First-principles data

crystal, space group, system, functional, remark, result, observed
Er3TlN, Pm-3m, (211) surface, r2SCAN meta-GGA, -, surface energy 1.47 J/m², -
stibnite antimony(III) sulfide, "Pnma, #62", -, OFR2, -, bulk modulus 25 GPa, bulk modulus = 26.9 GPa (pressure-volume equation of state)
Fe9Ga2Ge3Te8, P-6m2, -, r2SCAN meta-GGA, the magnetic order is undecided, net moment 0.97 μB per atom, -
Pr3Si2S8I, "C2/c, #15", -, r2SCAN meta-GGA, -, volume 24.5 Å³ per atom, volume = 23.64 Å³/atom (diffraction)
Ba2Ca3Ag4, "P21/c, #14", -, r2SCAN meta-GGA, -, field gradient Vzz (Ba) -3.78 ×10²¹ V/m²; field gradient's asymmetry (Ba) 0.71; quadrupole coupling size (Ba) 21.6 MHz; highest NQR line (Ba) 11.7 MHz, -
"tetragonal MgSiAs2(001) covered by tetragonal ZnSnP2(100), coincidence cell 3", -, -, r2SCAN+rVV10 with HSE06 band edges, not checked against measurements, valence offset (film less substrate) 0.09 eV; conduction offset (film less substrate) 0.05 eV, -
MgAl2Te4, "P-42m, #111", -, r2SCAN+rVV10, -, mean Bader basin volume (Mg) 7.5 Å³; mean Bader basin volume (Al) 8.8 Å³; mean Bader basin volume (Te) 49.8 Å³, -
CrRu4Al3, "I4/mmm, #139", -, r2SCAN meta-GGA, -, mean Bader charge (Cr) 0.90 e; mean Bader charge (Ru) -1.78 e; mean Bader charge (Al) 2.07 e, -
Mn3FeIr12, "P4/mmm, #123", -, r2SCAN meta-GGA, -, shear modulus 163 GPa; Young's modulus 413 GPa; Poisson ratio 0.26; density 18.9 g/cm³; hydrostatic bulk modulus 291 GPa; universal anisotropy index 0.52, -
uranyl dichloride (UO2Cl2), "Pnma, #62", "point defect F_O, crystallographic site 4c, frac. coords. [0.3, 0.25, 0.94]", r2SCAN with HSE06 band edges, further charges may be stable, unpaired electrons (charge +1) 0.00; unpaired electrons (charge 0) 1, -
Ni2TaPO7, "Cm, #8", -, DFT (PBEsol), not the ground state; without LO-TO splitting, top optical phonon 1087 cm⁻¹, -
Cd2MgSeTe2, "C2, #5", -, r2SCAN meta-GGA, -, mean distance from the Mg site to its 2 nearest neighbours 2.838 Å, -
Co2Zr2TaN5, "P1, #1", -, r2SCAN meta-GGA, -, energy of formation -1.04 eV per atom, -
TlSn2Br5, "I4/mcm, #140", (001) facet, r2SCAN meta-GGA, may be polar, surface energy 0.30 J/m², -
YZnCl5, "C2/c, #15", -, r2SCAN+rVV10, -, "electrons per atom (filled shells, Y 4d) 1.6; electrons per atom (filled shells, Zn 3d) 10; band centre from the valence band top (filled shells, Zn 3d) -4.82 eV; electrons per atom (filled shells, Cl 3p) 5.5; band centre from the valence band top (filled shells, Cl 3p) -1.31 eV", -
silver(I) tellurate (Ag2TeO4), "C2/c, #15", -, r2SCAN meta-GGA, -, mean Bader charge (Ag) 0.68 e; mean Bader charge (Te) 3.37 e; mean Bader charge (O) -1.18 e, -